Computed values

r²SCAN gives HfTi2N (Cmmm) a volume of 14.8 Å3/atom.
r2SCAN+rVV10 gives trigonal Li3YP2 (P-3m1) a shear modulus G of 57 GPa and an elastic modulus of 134 GPa.
r²SCAN predicts that tetragonal YRu2As2 (I4/mmm) has an average imaginary part of the interband relative permittivity (800–2500 nm) of 22.
r2SCAN+U predicts that GaAlVF6 (P312) has a Vzz(F) of -5.93 ×10²¹ V/m² and an EFG asymmetry parameter η at the F site of 0.88.
r²SCAN predicts that orthorhombic NaAg2F3 (Pmmn) has a hole effective mass along the c axis of 1.1 m_0, a hole effective mass along the a axis of 5.4 m_0 and a hole effective mass along [010] of 18 m_0.
r²SCAN predicts that LaPd2Au3 (Imm2) has a bulk modulus B0 of 129 GPa.
r²SCAN predicts that FeRuIr (Imm2) has a Vzz(Fe) of 1.86 ×10²¹ V/m², a Vzz(Ru) of -0.91 ×10²¹ V/m², a magnitude of the Ru quadrupole coupling constant of 10.2 MHz and a highest ν_NQR(Ru) of 2.97 MHz.
HSE predicts that the Li_Sr defect in orthorhombic SrLuCuS3 (Cmcm) has a trap level Et − Ev (-/0) of 0.05 eV and a trap depth Ec − Et (-/0) of 2.22 eV.
r²SCAN gives rhombohedral YAlCO(11-20) surface (R-3m) (6.9 Å thick film) a valence band maximum below the vacuum level of 3.50 eV.
r²SCAN gives hexagonal MgO (P63mc) (at 600 kelvin) a wavenumber below which vibrational modes carry 50% of the heat current of 189 cm^-1 and a wavenumber below which vibrational modes carry 90% of the heat current of 376 cm^-1.
r2SCAN+rVV10 gives rock-salt LaSb an average linear coefficient of thermal expansion (CTE) at 1000 K of 9.5 10⁻⁶/K and an average linear coefficient of thermal expansion (CTE) at 1300 K of 9.4 10⁻⁶/K.
HSE gives hexagonal BaSr3Mn4O12 (P-6m2) a calculated smallest direct band-gap energy Eg,dir of 3.48 eV.
r²SCAN gives trigonal ZnCm6Si2S14 (P3) a convex hull distance ΔE_hull of 0.0 meV/atom, an E_coh per atom of 5.04 eV atom⁻¹, a theoretical density of 6.84 g cm⁻³, a net magnetisation of 0.00 μB per formula unit and a formation energy E_f calculated with spin–orbit coupling (SOC) of -1.763 eV atom⁻¹.
GW (G₀W₀@HSE06) predicts that AgCa2GaSe4 (I-42m) has a calculated bandgap energy of 2.89 eV.
HSE predicts that BaAg2GeSe4 (I222) has a calculated bandgap energy of 0.92 eV. When it is measured, the band gap is 1.57 eV (298 K, diffuse reflectance).
rVV10 predicts that Ca3WO6 (P21/c) has a formation energy of -3.05 eV atom⁻¹. Measurements on it find a formation enthalpy of -2933 kJ/mol (298 K).
r²SCAN predicts that ScHf4Ti (C2) has a ⟨q_Bader⟩(Sc) of 1.23 e, a ⟨q_Bader⟩(Hf) of -0.42 e and a ⟨q_Bader⟩(Ti) of 0.44 e.
r2SCAN+rVV10 with HSE06 band edges gives the v_Cd defect in orthorhombic HgCd2S3 (Cmc21) (optimal growth conditions for forming the defect) a formation energy in the +4 charge state with the Fermi level at the valence band maximum of 0.76 eV, a formation energy in the +3 charge state with the Fermi level at the valence band maximum of 0.84 eV, a formation energy in the +2 charge state with the Fermi level at the valence band maximum of 0.95 eV, a formation energy in the +1 charge state with the Fermi level at the valence band maximum of 1.75 eV, a formation energy in the 0 charge state with the Fermi level at the valence band maximum of 2.09 eV and a formation energy in the -2 charge state with the Fermi level at the valence band maximum of 3.66 eV.
r2SCAN+U+rVV10 predicts that tetragonal RbTlVCl4 (I4mm) has a Vzz(Rb) of -1.01 ×10²¹ V/m², an EFG asymmetry parameter η at the Rb site of 0.00, a magnitude of the Rb quadrupole coupling constant of 3.27 MHz, a highest ν_NQR(Rb) of 1.63 MHz, a Vzz(Tl) of -2.40 ×10²¹ V/m² and an EFG asymmetry parameter η at the Tl site of 0.00.
BEEF-vdW predicts that monoclinic Cd6SSe2Te3 (Pm) has an electron effective mass of 0.06 m_0.
r²SCAN gives Sc2Pd2Ga (Immm) a magnitude of the Pd quadrupole coupling constant of 249 MHz, a highest ν_NQR(Pd) of 74.2 MHz, a Vzz(Ga) of 8.04 ×10²¹ V/m², an EFG asymmetry parameter η at the Ga site of 0.76, a magnitude of the Ga quadrupole coupling constant of 33.2 MHz and a highest ν_NQR(Ga) of 18.1 MHz.
r²SCAN predicts that AcPd4H6 (P1) has an ε2^inter(3 eV) of 7.5 and an ε2^inter(5 eV) of 6.0.
r²SCAN gives Ca2YTcO6 (P21/c) a valence-band effective DOS at 300 K of 2e+20 per cm³, an E(VB) − E(VB−1) in the spin channel of the valence-band maximum of 0.00 eV and a depth of the opposite-spin valence-band top below the VBM of 1.84 eV.
GGA-PBEsol gives delafossite YCuO2 (R-3m) (remark: without LO-TO splitting) a highest phonon wavenumber at q = 0 (without LO–TO splitting) of 674 cm^-1.
r2SCAN+rVV10 gives triclinic C15H11FO (P-1) a formation energy of -0.12 eV atom⁻¹.
r2SCAN+U shifted to the HSE06 gap predicts that trigonal PbUCl6 (P-31c) has a static index of refraction (electronic only) of 1.86, an optical dielectric constant of 3.45, a 589 nm refractive index of 1.91, a static electronic birefringence of 0.014, a birefringence at a wavelength of 589 nm of 0.016 and a νd of 24.
r2SCAN+rVV10 predicts that tetragonal RbMnBi (P4/nmm) has a bulk modulus divided by modulus of rigidity of 1.77, a longitudinal sound velocity of 2.61 km s⁻¹, a transverse wave speed cT of 1.48 km s⁻¹, a mean acoustic wave velocity of 1.65 km s⁻¹, a Debye temperature of 153 K and a minimum lattice thermal conductivity κ_min of 0.30 W m⁻¹ K⁻¹.
r2SCAN shifted to the HSE06 gap gives AgBi2CuO2S2 (P-4m2) a static index of refraction (electronic only) of 2.98, an optical dielectric constant of 8.90, a 589 nm refractive index of 3.35, a static electronic birefringence of 0.106, a birefringence at a wavelength of 589 nm of 0.092 and a threshold energy for direct absorption of 1 per micrometer of 1.72 eV.
r²SCAN gives CaYMgIn (F-43m) a R(450 nm) of 58 %, a R(550 nm) of 54 %, a R(633 nm) of 57 % and a R(650 nm) of 56 %.
r²SCAN predicts that cubic AlLiF6 (Fm-3m) has a theoretical density of 2.407 g cm⁻³, an average nearest-neighbor distance of 1.798 Å, an a-axis lattice constant of 7.418 Å and an avg. NN distance at the Li site (6 neighbors) of 1.929 Å.
r2SCAN+rVV10 predicts that amorphous Si0.7Mg0.3O0.52N0.78 (remark: a learned potential made the glass) has a Cahill-Watson-Pohl minimum thermal conductivity at T = 300 K of 1.4 W m⁻¹ K⁻¹, a κ_min (Cahill-Pohl, high-T limit) of 2.0 W m⁻¹ K⁻¹, a speed of sound (longitudinal) of 8.44 km s⁻¹ and a transverse elastic wave velocity of 4.81 km s⁻¹.
r2SCAN+rVV10 predicts that tetragonal RbKEu2Bi2 (P4mm) has a magnetic polarization J of 0.62 T.